compound & space group & case & theory & remark & result & experimental value \\
\hline
Sm$_3$AuO$_6$ & P$\bar{1}$ & - & r²SCAN & - & cell volume per atom 14.5 Å³ per atom & volume = 14.46 Å³/atom (diffraction) \\
CdZnMnTe$_3$ & Imm2 & - & r2SCAN+rVV10 & - & m$_e$* along a 0.24 m0; b-axis electron effective mass 0.28 m0; electron m* (∥ c) 0.33 m0 & - \\
HfZrPtS$_6$ & P3m1 & biaxially strained by +2.25% in the (0001) plane & r2SCAN+D3(BJ) & - & min. optical phonon freq. at Γ (imag. as negative) 22.91 1/cm & - \\
Ni$_6$PdPt & P4/mmm & - & r²SCAN & - & cell volume per atom 11.8 Å³ per atom & - \\
C7H2F4N2O & P21/c & - & r2SCAN+rVV10 shifted to the HSE06 gap & - & n$_∞$ 1.72; high-frequency dielectric constant ε$_∞$ 2.95; refractive index at a wavelength of 589 nm 1.76; long-wavelength birefringence 0.351; 589 nm birefringence 0.392; Abbe no. 24 & - \\
Ti$_5$Pt$_6$Al & Cmmm & - & r²SCAN & - & DOS(E$_F$) 0.56 per eV per atom & - \\
LaRh$_3$Sn$_2$ & P6/mmm & - & r²SCAN & - & electric field gradient V$_{zz}$ at La 7.59 ×10²¹ V/m²; La quadrupolar asymmetry parameter η$_Q$ 0.00; magnitude of the La quadrupole coupling constant 37.8 MHz; highest pure quadrupole resonance frequency of lanthanum 8.10 MHz; electric field gradient V$_{zz}$ at Rh 2.80 ×10²¹ V/m²; Rh quadrupolar asymmetry parameter η$_Q$ 0.07 & - \\
AgGa$_x$Al$_{1-x}$O$_2$ (x = 0.233) & R$\bar{3}$m & random solid solution & r²SCAN & - & cell volume per atom 11.2 Å³ per atom & - \\
SrAg$_4$Sb$_2$ & R$\bar{3}$m & - & HSE06 + spin-orbit coupling & - & S$_{undoped}$(600 K) with DOS scattering -1 μV/K; S$_{undoped}$(900 K) with DOS scattering 0 μV/K & - \\
Cu$_2$O$_3$ & Fdd2 & point defect H$_{i}$, chemical potential limit: equilibrium with host decomposition phases & r2SCAN with HSE06 band edges & further charges may be stable & formation energy (charge +1, Fermi level at VBM) -1.03 eV & - \\
r-BS & - & holes & HSE06 + spin-orbit coupling & - & Seebeck coefficient α for a doping density of 1e+18/cm³ at room temperature 479 μV/K; Seebeck coefficient α for a doping density of 1e+19/cm³ at room temperature 283 μV/K; Seebeck coefficient α for a doping density of 1e+20/cm³ at room temperature 110 μV/K; Seebeck coefficient α for a doping density of 1e+21/cm³ at room temperature 25 μV/K & - \\
Ba$_2$RuTlO$_6$ & Fm$\bar{3}$m & - & HSE06 & not the ground state & min. optical phonon freq. at Γ (imag. as negative) -89.30 1/cm & - \\
ordered HgSn$_{0.5}$Si$_{0.5}$As$_2$ & I$\bar{4}$ & neutral point defect v$_{Sn}$, Sn-rich chemical potentials & r2SCAN+rVV10 & - & energy of formation with atoms fixed at their unrelaxed positions 3.90 eV; change in total magnetic moment 0.0 μB & - \\
Sr$_2$LaSbO$_6$ & P2$_1$/c & temp. 600 K & r²SCAN & - & frequency ω at which the normalized cumulative κ$_L$ of 100 nm grains reaches 50% 62 1/cm; frequency ω at which the normalized cumulative κ$_L$ of 100 nm grains reaches 90% 260 1/cm & - \\
MoTe$_2$ & P$\bar{6}$m2 & conduction electrons & r2SCAN + spin-orbit coupling & The undoped crystal's own electrons and holes change the coefficient by 10 μV/K or more up to 10¹⁸ per cm³ at 900 K, and the second set's often at heavier doping and lower temperature too. Those values hang on the gap, and on giving electrons and holes the same relaxation time. r2SCAN usually makes a gap too narrow. HSE06 gives these bands a gap of 1.25 eV & (S²σ/τ)_max at room temperature 31 ×10¹⁰ W/(m K² s); (S²σ/τ)_max at T = 600 K 64 ×10¹⁰ W/(m K² s); (S²σ/τ)_max at T = 900 K 83 ×10¹⁰ W/(m K² s) & - \\
ordered Cd$_{0.5}$Zn$_{0.5}$P$_2$ & Pc & - & TASK & - & theoretical smallest vertical gap minus fundamental gap at the TASK level 0.24 eV & - \\
α-AgGaO2 & R-3m & +1.5% shear strain between [11-20] and [0001] & GGA-PBEsol & without LO-TO splitting & highest-frequency Γ mode without LO–TO splitting 653 1/cm & unstrained AgGaO2 (3-layer polytype, R-3m): highest zone-centre phonon = 674 cm⁻¹ (powder, Raman) \\
Sr$_3$Al$_3$TaSi$_2$O$_{14}$ & P321 & - & r²SCAN & - & constant-volume specific heat (Cv, 298 K) 0.495 kJ/(kg K) & - \\
CaAu$_2$(SO$_4$)$_4$ & C2/m & temp. 600 K & r²SCAN & - & frequency ω at which the normalized cumulative κ$_L$ of 100 nm grains reaches 50% 62 1/cm; frequency ω at which the normalized cumulative κ$_L$ of 100 nm grains reaches 90% 572 1/cm & - \\
BaSbTe$_2$F & P2$_1$/c & - & rVV10 & without LO-TO splitting & highest-frequency Γ mode without LO–TO splitting 262 1/cm & - \\
KPrSiS$_4$ & P2$_1$ & - & r2SCAN+rVV10 and r2SCAN & signs depend on the cell's orientation & piezoelectric stress constant (e$_{34}$) -0.05 C/m²; piezoelectric stress constant (e$_{36}$) 0.04 C/m² & - \\
Nd$_3$Au$_3$Sb$_4$ & I$\bar{4}$3d & temp. 600 K & r2SCAN+rVV10 & - & lattice thermal conductivity κ$_L$ 0.88 W/m-K; lattice thermal conductivity κ$_{pure}$ of isotopically pure material 0.93 W/m-K; κ$_{ph}$ with boundary scattering for 100 nm grains 0.70 W/m-K; phonon thermal diffusivity 0.54 mm²/s; C$_V$/V 1.63 MJ/(m³ K); heat-capacity-weighted anharmonic phonon linewidth as a percentage of frequency 2.9 & - \\
Ca$_2$Cu$_4$GaSi$_3$ & P$\bar{4}$m2 & - & r²SCAN & - & mean Bader charge on calcium atoms 1.39 e; mean Bader charge on copper atoms -0.45 e; mean Bader charge on gallium atoms 0.06 e; mean Bader charge on silicon atoms -0.34 e & - \\
TlNi$_2$Se$_2$ & I4/mmm & - & r²SCAN & - & electric field gradient V$_{zz}$ at Tl 0.81 ×10²¹ V/m²; Tl quadrupolar asymmetry parameter η$_Q$ 0.00; electric field gradient V$_{zz}$ at Ni -1.75 ×10²¹ V/m²; Ni quadrupolar asymmetry parameter η$_Q$ 0.00; magnitude of the Ni quadrupole coupling constant 6.85 MHz; highest pure quadrupole resonance frequency of nickel 3.43 MHz & - \\